DFT results

Compound & Symmetry & System & Functional & Remark & Result & experiment \\
\hline
beta-antimony dioxide & - & conduction-band electrons & HSE06 with spin–orbit coupling & - & maximum S²σ/τ at 300 K 7.8 ×10¹⁰ W/(m K² s); maximum S²σ/τ at 600 K 18 ×10¹⁰ W/(m K² s); maximum S²σ/τ at 900 K 28 ×10¹⁰ W/(m K² s) & - \\
Ba$_{4}$CaB$_{3}$N$_{6}$ & Im$\bar{3}$m, cubic & - & r²SCAN & - & Re(ε) at 633 nm 2.8; imaginary part of the relative permittivity at 633 nm 1.8 & - \\
V2PtSi2 & P4/mbm & - & r²SCAN & - & V-site V$_{zz}$ 2.18 ×10²¹ V/m²; electric field gradient asymmetry η at the vanadium nucleus 0.20; magnitude of e²qQ/h at the V site 2.74 MHz; max. NQR freq. (V) 0.584 MHz & - \\
SrAl2O4 & P21 & - & revM11 & - & computed lowest direct bandgap 11.51 eV; median optical transition energy 19.23 eV & optical gap = 6.5 eV (onset of fundamental absorption in VUV spectra) \\
CuPt-ordered GaAlAs2 & R3m & - & HSE06 with spin-orbit coupling where it matters, at 300 K & - & m*$_{DOS}$,e (HSE06) 0.11 m_e & - \\
Ti$_{2}$Rh$_{9}$Pd & P4/mmm, tetragonal & - & r²SCAN & - & bulk elastic modulus 252 GPa & - \\
YCu2 & Imma & - & PBE & - & elastic stiffness constant C$_{33}$ 120 GPa; elastic stiffness constant C$_{44}$ 15.2 GPa; elastic stiffness constant C$_{66}$ 16.0 GPa & - \\
trigonal PtSe$_{2}$(0001)/rhombohedral AgInO$_{2}$(01$\bar{1}$2) interface & - & - & r²SCAN+rVV10 & this method failed a lab check: work of separation & interface separation energy 0.587 J m⁻² & - \\
CaAgGe & P6$_{3}$/mmc, hexagonal & - & GAM & doubtful: it relaxed to a cell whose proportions differ from the given one's by over 8% & computed bandgap 0.0 eV & - \\
Fe$_{5}$Sn(0 1 0) surface & C2/m, monoclinic & thickness t = 8.2 Å & PBEsol+DMFT & - & largest screened d-shell local moment in the paramagnetic phase 2.552 Bohr magnetons; largest instantaneous d-shell moment m$_{inst}$ 2.763 Bohr magnetons & - \\
Sc$_{2}$Cu$_{2}$Zn$_{3}$ & C2/m, monoclinic & - & r²SCAN & - & shear elastic modulus 44.1 GPa; elastic modulus 115 GPa; negative ratio of transverse to axial strain 0.31; calculated density 6.24 g cm⁻³; B 99.8 GPa; universal anisotropic index 0.62 & - \\
La3Pd4Zn7 & C2/m & - & r²SCAN & - & calculated density 8.06 g cm⁻³; formation energy ΔE$_{cp}$ relative to the most competing phases 19 meV per atom; cohesive energy per atom 3.36 eV atom⁻¹; density of states at the Fermi energy 0.52 per eV per atom & - \\